DFT results

Calculations on the K₂CdSb(SH)S₃ (001) surface (space group P1̄) (top layer H, then S, K and Cd, from the bulk band edges) with DFT-HSE06 yield a surface ionization energy of 5.92 eV. Calculations on CuMgF₄ (space group I4/mcm) with r2SCAN+U yield a computed least direct gap of 3.62 eV. Calculations on zincblende MgS (with r2SCAN cell and atomic positions) with an optimally tuned hybrid yield a computed least direct gap of 5.74 eV. With DFT-HSE06, we obtain for ZnO (space group P6₃mc) a lattice constant a of 3.235 Å, a lattice constant c of 26.34 Å, a density of 5.662 g/cm³, a mean distance to the nearest neighbour of 1.978 Å, a shortest distance from Zn to its first shell of neighbours of 1.976 Å and a longest distance from Zn to its first shell of neighbours of 1.981 Å. Experimentally, ZnO (zincite, P63mc) has a density of 5.7 g/cm³. Calculations on Ca₂NI (space group P6₃/mmc) (temperature: 600 K) with DFT-r2SCAN yield a median free path (heat carriers) of 7.8 nm, a median speed (heat carriers) of 2.6 km/s and a median lifetime (heat carriers) of 3.4 ps. With PBEsol+DMFT at 600 K with a fixed double counting, paramagnetic, we obtain for VGe2 (space group P6222) (double counting: fixed, bands: pbesol, kelvin: 600) a paramagnet's gap by DMFT of 0.0 eV, a mass enhancement by DMFT of 1.30, an electronic heat capacity coefficient γ by DMFT, per formula unit of 8.6 mJ/(mol K²), a paramagnet's largest lasting local moment along one axis by DMFT of 0.30 μB and a largest instantaneous local moment along one axis by DMFT of 1.92 μB. Calculations on N-site Se (Se(N)) (site 1 of 3) in BaHfWN₄ (space group P2₁/m) (1-in-16 replacement) with DFT-PBEsol yield a net spin moment of the cell of 1 μB and a largest spin moment on one atom of 0.342 μB. Calculations on Ba3Al2Si3 (space group Cmcm) with DFT-r2SCAN yield a formation energy of -0.43 eV/atom. Calculations on the Im3̄m Ta (100)/Pnma NiSi (011) interface with r2SCAN+rVV10 yield a work of separation of 4.53 J/m², a shortest distance across of 2.49 Å and a contact potential of -0.895 eV. Calculations on the Hf₂TaC₂N (103) surface (space group Immm) with DFT-r2SCAN yield a surface energy of 1.80 J/m2. With PBEsol+DMFT, we obtain for FeAg₁₂In₃ (space group P4/mmm) a largest lasting moment of a d shell in the paramagnet of 2.838 μB and a largest instantaneous moment of a d shell of 2.895 μB. Calculations on Tl₂TeI₆ (space group P2₁/c) with BLYP (remark: it relaxed far from the starting structure) yield a computed band gap of 1.63 eV. When Tl2TeI6 (P21/c) is measured, the optical gap is 1.47 eV (optical). Calculations on Ag₂Al₂Te₃Se (space group C2) with r2SCAN+rVV10 and r2SCAN yield a largest shear thickness coupling k2 of 1.6 %, a largest clamped film e31f of 0.18 C/m² and a largest harvesting figure of 0.4 GPa. Calculations on the YIn₃/CdZnTe₂ (001) metal-semiconductor junction with DFT-r2SCAN yield an interface energy of -0.60 J/m². With r2SCAN shifted to the HSE06 gap, we obtain for LaIrSe3 (space group Pnma) a refractive index at long wavelengths of 3.61, an electronic permittivity of 13.0, a refractive index at 589 nm of 4.09, a birefringence at long wavelengths of 0.468, a birefringence at 589 nm of 0.827 and an onset of direct absorption at 1 per μm of 1.47 eV. Calculations on CaRhZn₄ (space group Pmma) with DFT-r2SCAN yield a field gradient Vzz (Ca) of 1.23 ×10²¹ V/m², a field gradient's asymmetry (Ca) of 0.23, a quadrupole coupling size (Ca) of 1.21 MHz, a highest NQR line (Ca) of 0.259 MHz, a field gradient Vzz (Rh) of -5.74 ×10²¹ V/m² and a field gradient's asymmetry (Rh) of 0.54.